First-principles data

formula & symmetry & system & theory & result & observed \\
\hline
AgCoF$_{8}$Ni$_{2}$ & Cmmm & - & r2SCAN+U & principal component of the electric field gradient at the silver site 21.9 ×10²¹ V/m²; η of the EFG at Ag 0.07; principal component of the electric field gradient at the nickel site -4.28 ×10²¹ V/m²; η of the EFG at Ni 0.03; Ni quadrupolar coupling constant C$_{Q}$ (absolute value) 16.8 MHz; highest-frequency Ni NQR line 8.38 MHz & - \\
ordered Hf$_{1.5}$Zr$_{0.5}$Ni & Fmm2 & - & r²SCAN & plasma energy 2.25 eV; rms band velocity at the Fermi level 2.22 ×10⁵ m/s; interconnect figure of merit ρλ 23.6 ×10⁻¹⁶ Ω m²; smallest principal plasma frequency 2.16 eV; largest principal plasma frequency 2.33 eV; product of resistivity and electron mean free path along the most favourable axis 22.5 ×10⁻¹⁶ Ω m² & - \\
C$_{6}$H$_{14}$CuN$_{2}$O$_{6}$ & P2$_{1}$ & - & r2SCAN+rVV10 & C44 9.2 GPa; C55 11.4 GPa; C66 11.2 GPa; C15 -3.1 GPa; C25 4.4 GPa; C35 -5.6 GPa & - \\
B$_{2}$C$_{6}$Ca & Fmm2 & - & r2SCAN, static, by perturbation theory & largest zero-frequency second-harmonic coefficient d for co-polarized fields 556.54 pm/V; powder average of the second-order non-linear coefficient d at zero frequency 360.02 pm/V & - \\
NbTe$_{8}$Ti$_{4}$ & C2/m & - & r2SCAN+rVV10 & mean Bader charge on titanium atoms 1.43 e; mean Bader charge on niobium atoms 1.08 e; mean Bader charge on tellurium atoms -0.85 e & - \\
β-mercury(II) sulfide & F$\bar{4}$3m & -0.5% uniaxial strain along [001] & WC & calculated energy gap 0.00 eV & HgS (F-43m): optical gap 0.54 eV (film, absorption edge from transmission and reflection) \\
Cu2Ag7 & C2/m & - & r²SCAN & resistivity–mean free path product along the worst axis 10.2 ×10⁻¹⁶ Ω m² & - \\
La$_{2}$O$_{10}$Ti$_{3}$Zn & I$\bar{4}$m2 & - & r²SCAN & ΔH$_{f}$ -3.29 eV/atom & - \\
AgSiSr & P6$_{3}$/mmc & - & optPBE-vdW & electronic DOS in a window of about ±0.2 eV centered on the Fermi energy 0.936 states/eV per atom & - \\
MnSc3Se6 & R3 & - & r²SCAN & μ_0M_s 0.20 T; Fermi-level spin polarization 99 % & - \\
CrRu3Ir12 & P4/mmm & - & r²SCAN & mean Bader charge on chromium atoms 1.14 e; mean Bader charge on ruthenium atoms 0.37 e; mean Bader charge on iridium atoms -0.19 e & - \\
sudburyite (palladium monoantimonide) & - & - & r²SCAN & rigidity modulus 33.2 GPa; elastic modulus (E) 91.0 GPa; Poisson ratio (ν) 0.37; crystal density 9.19 g/cm³; B 115 GPa; elastic anisotropy (universal index) 0.73 & density 9.41 g/cm³ (sudburyite, X-ray density) \\
NiV & R$\bar{3}$m & - & HSE & calculated energy gap 0.00 eV & - \\
F$_{3}$H$_{2}$K & C2/c & - & r²SCAN & H quadrupolar coupling constant C$_{Q}$ (absolute value) 0.113 MHz; highest-frequency H NQR line 0.086 MHz & - \\
CuO$_{4}$SnZn & Imma & at 600 K & r²SCAN & lattice contribution to the thermal conductivity along a within one grain of size 100 nm 5.2 W m⁻¹ K⁻¹; κ$_{L}$ along b in a single 100 nm grain 7.0 W m⁻¹ K⁻¹; lattice thermal conductivity along the c axis within a single 100 nm grain 3.9 W m⁻¹ K⁻¹ & - \\
Pt$_{6}$RuTa$_{2}$ & C2/m & - & r²SCAN & resistivity–mean free path product along the worst axis 17.3 ×10⁻¹⁶ Ω m² & - \\